At the HSE06 level, CdHfSiO5 in C2/c shows a formation energy of -2.81 eV/atom.
At the r2SCAN + SOC level, electron carriers in Bi3ScO6 in R-3 shows a highest power factor over relaxation time (300 K) of 7.2 ×10¹⁰ W/(m K² s), a highest power factor over relaxation time (600 K) of 14 ×10¹⁰ W/(m K² s) and a highest power factor over relaxation time (900 K) of 18 ×10¹⁰ W/(m K² s).
At the r2SCAN level, RaBiO(BO3) in Pnma shows a volume of 16.5 Å³/atom.
According to vdW-DF-C09, barium metaniobate (BaNb2O6) in C2/m has a volume of 15.4 Å³/atom. Experiment gives BaNb2O6 (P21/c) a volume of 13.86 Å³/atom (diffraction).
At the HSE06 level, Eu6TeO12 in R-3 shows a theoretical least direct gap of 3.21 eV.
According to r2SCAN, Ce2CuPuS5 in Cmc21 has a largest spin moment within a sphere of 4.68 μB.
According to r2SCAN+U, Ag2NiPdO4 in P2/m has a nearest neighbours (Pd–O) of 2.01 Å, a nearest neighbours (Ni–O) of 2.05 Å and a nearest neighbours (Ag–O) of 2.07 Å.
At the r2SCAN+rVV10 level, IrSb3O6 in C2/c (spin-paired calculation) shows a formation energy of -1.19 eV/atom.
According to r2SCAN + SOC, strontium calcium orthosilicate (SrCaSiO4) in P21/m has a valence spin splitting of 0.00 meV, a valence spin splitting coefficient α of 0.00 eV Å, a conduction spin splitting of 0.00 meV and a conduction spin splitting coefficient α of 0.00 eV Å.
According to r2SCAN, the (111) surface of spinel MgSc2Se4 in Fd-3m (ending in half a plane of Sc over Mg) has a filled surface states above valence top of 0.38 eV and a tensile surface stress averaged over directions of 0.2 N/m.
According to r2SCAN, KYC8O8 in P4/mcc has a shear modulus of 32.6 GPa, a Young's modulus of 80.2 GPa, a Poisson ratio of 0.23, a density of 2.63 g/cm³, a hydrostatic bulk modulus of 43.9 GPa and a universal anisotropy index of 0.81.
At the HSE06 level, CuTeF6 in P-1 shows a theoretical least direct gap of 2.98 eV.
At the HSE06 level, the complex formed by a silicon substitutional on aluminum and a carbon substitutional on aluminum in α-aluminium oxide (remark: C_Al–Si_Al(-2) has rearranged away from the named sites; the host may rearrange around C_Al–Si_Al(-2); C_Al–Si_Al(-3) has rearranged away from the named sites; the host may rearrange around C_Al–Si_Al(-3)) shows a transition level above valence band (-2/-3) of 6.00 eV and a transition level below conduction band (-2/-3) of 2.11 eV.
At the r2SCAN+rVV10 with HSE06 band edges level, a lanthanum substitutional on barium in BaAg2SnSe4 in I222 (growth conditions giving the lowest defect formation energy) (remark: further charges may be stable) shows a formation energy with Fermi level at valence band top (charge +1) of 0.80 eV and a formation energy with Fermi level at valence band top (charge -1) of 1.97 eV.
At the HSE06 + SOC level, indium antimonide/Hg0.125Cd0.25Mg0.625Te on InSb(110) shows a hole barrier from the first layer into the second of 1.090 eV, a theoretical first layer's gap of 0.077 eV and a theoretical second layer's gap of 1.977 eV.
According to r2SCAN, SrPt2As2 in P4/nmm has an interband ε2 (3 eV) of 8.2 and an interband ε2 (5 eV) of 7.1.
According to r2SCAN + SOC, CoZn3 in I4/mmm has an orbital moments (spins along c, Co) of 0.075 μB and an orbital moments (spins along [110], Co) of 0.072 μB.
At the HSE06 + SOC level, holes in AgBiCr4O14 in I4 (remark: The holes are so heavy that they may hop rather than move in bands, which the calculation assumes) shows a highest power factor over relaxation time (300 K) of 1.2 ×10¹⁰ W/(m K² s), a highest power factor over relaxation time (600 K) of 0.85 ×10¹⁰ W/(m K² s) and a highest power factor over relaxation time (900 K) of 0.84 ×10¹⁰ W/(m K² s).
According to r2SCAN, Mg2RhGa in P63/mmc has a permittivity at 633 nm (ε1) of -1.1 and a permittivity at 633 nm (ε2) of 12.
At the r2SCAN level, HfCoCu in Cmcm shows a permittivity at 633 nm (ε1) of -0.27 and a permittivity at 633 nm (ε2) of 24.
According to r2SCAN+U, the (10-12) CaMgMnF6 surface in P-31c (outermost layer F, subsurface F and F) has an outer atoms move out from slab middle (F) of -0.06 Å.
According to r2SCAN+rVV10 and r2SCAN, SrAl2Se4 in Cccm has an electron Frohlich coupling of 1.51, an electron polaron binding of 43 meV, an electron polaron mass of 0.75 m_e and a mean longitudinal polar phonon of 28 meV.
According to r2SCAN, antiperovskite Er3TlC in Pm-3m (remark: without scattering by electrons; metallic, and in good metals electrons carry most of the heat; the lattice part leaves out scattering by electrons, so may be too high) has a lattice thermal conductivity along a at 300 K by the Boltzmann equation in r2SCAN of 5.26 W/(m K), a lattice thermal conductivity along b at 300 K by the Boltzmann equation in r2SCAN of 5.26 W/(m K), a lattice thermal conductivity along c at 300 K by the Boltzmann equation in r2SCAN of 5.26 W/(m K), a mean lattice thermal conductivity with one isotope of each element at 300 K by the Boltzmann equation in r2SCAN of 5.30 W/(m K) and a lattice thermal conductivity in its best direction at 300 K by the Boltzmann equation in r2SCAN of 5.26 W/(m K).
At the HSE06 + SOC level, hole-type charge carriers in Tl2PbCr2O8 in R-3m shows a highest power factor over relaxation time (300 K) of 24 ×10¹⁰ W/(m K² s), a highest power factor over relaxation time (600 K) of 39 ×10¹⁰ W/(m K² s) and a highest power factor over relaxation time (900 K) of 47 ×10¹⁰ W/(m K² s).
According to r2SCAN, HfSiC2 in P63mc has a mean electron effective mass of 0.35 m_e.
According to r2SCAN, Ag12Sn19 in P21/m (spin-paired calculation) has a density of 6.79 g/cm³, a cohesive energy of 3.07 eV/atom and a states at Fermi level of 0.167 per eV per atom.
According to r2SCAN+rVV10, Cs3Ce2PuSe6 in C2/m has a nearest neighbours (Pu–Se) of 2.95 Å, a nearest neighbours (Ce–Se) of 2.99 Å and a nearest neighbours (Cs–Se) of 3.59 Å.
At the r2SCAN level, Zr3NiIr2InGa2 in Amm2 shows a volume of 17.2 Å³/atom.
According to r2SCAN+rVV10, NiWS4 in Ibam has a theoretical least direct gap of 1.23 eV.
According to r2SCAN, WFe4Al3 in P4/mmm has a largest spin moment within a sphere of 2.22 μB.
According to r2SCAN, RhPd8Au2 in C2/m has a net magnetic moment of 0.38 μB/atom.
According to r2SCAN, ScW2CoB3 in Cmcm has a volume of 10.7 Å³/atom.